Calculated properties

| compound | space group | system | experimental value | theory | remark | result |
|---|---|---|---|---|---|---|
| Co2ZrGe2 | #139 | -0.8% biaxial strain parallel to (110) | - | DFT-HSE06 | - | lowest zone-center optical phonon frequency (negative if imaginary) 149.3 cm⁻¹ |
| MgHfSiO5 | #15 | - | - | SevenNet-0+D3(BJ) (machine-learned potential) | - | lowest zone-center optical phonon frequency (negative if imaginary) -157.2 cm⁻¹ |
| TlSe-type InGaTe2 | I4/mcm | - | - | DFT-PBEsol | doubtful | lowest zone-center optical phonon frequency (negative if imaginary) -41.30 cm⁻¹ |
| PbTe2 | #140 | +4.5% [110]/[001] shear strain | - | SevenNet-0 (machine-learned potential) | - | lowest zone-center optical phonon frequency (negative if imaginary) -29.88 cm⁻¹ |
| 27R-silicon carbide | - | -0.8% biaxial strain parallel to (0001) | unstrained SiC (F-43m): electronic permittivity 6.52; unstrained SiC (hexagonal (synthetic moissanite), P63mc): size of the birefringence 0.043 (single crystal, at 589 nm); unstrained SiC (phase not stated): refractive index 2.67 (at 589 nm) | DFT-PBEsol | - | lowest zone-center optical phonon frequency (negative if imaginary) 98.24 cm⁻¹; average high-frequency dielectric constant 7.160; directionally averaged long-wavelength refractive index 2.676; Δn (ne − no) 0.068 |
| AgSnSb | #216 | - | - | DFT-PBEsol | - | lowest zone-center optical phonon frequency (negative if imaginary) 77.02 cm⁻¹ |
| NaAlAsH | #186 | - | - | DFT-r2SCAN | - | lowest zone-center optical phonon frequency (negative if imaginary) 60.06 cm⁻¹ |
| LiScInAl | #47 | - | - | PET-OMAD-S (machine-learned potential) | doubtful: it relaxed to a cell whose proportions differ from the given one's by over 8% | lowest zone-center optical phonon frequency (negative if imaginary) 63.18 cm⁻¹ |
| CaZnO2 | #59 | - | - | rigid-ion Morse (force field) | - | lowest zone-center optical phonon frequency (negative if imaginary) -142.9 cm⁻¹ |
| Al2BPAs2 | P3m1 | at 6 GPa | - | DFT-r2SCAN | - | lowest zone-center optical phonon frequency (negative if imaginary) 63.22 cm⁻¹; κl,avg (300 K) 22.70 W/m-K; in-plane (⊥ c) lattice thermal conductivity at 300 K 23.10 W/m-K; c-axis component of the lattice thermal conductivity tensor at 300 K 21.90 W/m-K; average lattice thermal conductivity of the isotopically pure crystal at 300 K 22.73 W/m-K |
| AuBiTe2 | R-3m | - | - | DFT-HSE06 | - | lowest zone-center optical phonon frequency (negative if imaginary) 38.77 cm⁻¹ |
| InMgF3 | #221 | - | - | DFT (LDA) | - | lowest zone-center optical phonon frequency (negative if imaginary) 62.08 cm⁻¹ |
| In2Al2PSb2As | C2 | on the lattice of Ga2Al2PSb2As | - | DFT-r2SCAN | - | lowest zone-center optical phonon frequency (negative if imaginary) 49.20 cm⁻¹ |
| CsInCdBr6 | #149 | - | - | DFT-HSE06 | - | lowest zone-center optical phonon frequency (negative if imaginary) 34.13 cm⁻¹ |
| silver aluminum telluride | #122 | pressure: 4 GPa | - | DFT-PBEsol | - | lowest zone-center optical phonon frequency (negative if imaginary) 15.80 cm⁻¹; κl,avg (300 K) 0.948 W/m-K; in-plane (⊥ c) lattice thermal conductivity at 300 K 0.986 W/m-K; c-axis component of the lattice thermal conductivity tensor at 300 K 0.872 W/m-K; average lattice thermal conductivity of the isotopically pure crystal at 300 K 0.952 W/m-K |
| LaNi2Si2 | I4/mmm | - | - | DFT-HSE06 | - | lowest zone-center optical phonon frequency (negative if imaginary) 84.60 cm⁻¹ |
| Sn2GeSi9 | #156 | - | - | DFT (LDA) | - | lowest zone-center optical phonon frequency (negative if imaginary) 41.03 cm⁻¹ |
| ZrNbRe2 | #123 | +3.38% [100]/[001] shear strain | - | DFT-r2SCAN | - | lowest zone-center optical phonon frequency (negative if imaginary) 125.4 cm⁻¹ |
| ordered Ga0.75Al0.25P0.25As0.75 | #38 | - | - | DFT-PBEsol | - | lowest zone-center optical phonon frequency (negative if imaginary) 59.29 cm⁻¹ |
| InAlTe3 | #12 | - | - | r2SCAN+D3(BJ) | - | lowest zone-center optical phonon frequency (negative if imaginary) 22.14 cm⁻¹ |
| YGa | #63 | - | - | DFT-HSE06 | - | lowest zone-center optical phonon frequency (negative if imaginary) 97.49 cm⁻¹ |
| Y2GaSi2 | #127 | - | - | DFT-PBEsol | - | lowest zone-center optical phonon frequency (negative if imaginary) 75.00 cm⁻¹; e-ph resistivity at 300 K (I ∥ ab) 28.00 μΩ·cm; phonon resistivity ρph parallel to c at T = 300 K 28.65 μΩ·cm; e-ph coupling constant 0.328; conduction-electron mean free path at 300 K 7.674 nm |
| PbCdSnS3 | P3m1 | +1.5% biaxial strain in the (0001) plane, other dimensions held | - | SevenNet-0 (machine-learned potential) | - | lowest zone-center optical phonon frequency (negative if imaginary) -27.36 cm⁻¹ |
| AgCuAl4 | #166 | - | - | PET-MAD-S 1.6 (machine-learned potential) | - | lowest zone-center optical phonon frequency (negative if imaginary) 88.68 cm⁻¹ |
| MnPb2 | #140 | +4.5% [110]/[001] shear strain | - | DFT-r2SCAN | - | lowest zone-center optical phonon frequency (negative if imaginary) 45.90 cm⁻¹ |
| TaTiNb4Si4 | #83 | -0.5% biaxial strain parallel to (001) | - | SevenNet-0 (machine-learned potential) | - | lowest zone-center optical phonon frequency (negative if imaginary) 68.20 cm⁻¹ |
| Cd2Pb3S2Te3 | #160 | lattice fixed to that of Cd2Hg3S2Te3 | - | DFT-r2SCAN | - | lowest zone-center optical phonon frequency (negative if imaginary) -30.17 cm⁻¹ |
| Pt2AgAu | #10 | - | - | DFT-HSE06 | - | lowest zone-center optical phonon frequency (negative if imaginary) 65.14 cm⁻¹ |
| AlB2-type magnesium diboride | - | +1.5% [1-100]/[11-20] shear strain | - | DFT-r2SCAN | - | lowest zone-center optical phonon frequency (negative if imaginary) 335.2 cm⁻¹ |
| WAg2Ni | #123 | - | - | DFT-PBEsol | - | lowest zone-center optical phonon frequency (negative if imaginary) 51.14 cm⁻¹ |
| C10H6N4O4 | #69 | pressure: 1.5 GPa | - | rVV10 | - | lowest zone-center optical phonon frequency (negative if imaginary) 87.91 cm⁻¹ |
| W2P3 | P-6m2 | - | - | HSE12s | - | lowest zone-center optical phonon frequency (negative if imaginary) 119.1 cm⁻¹ |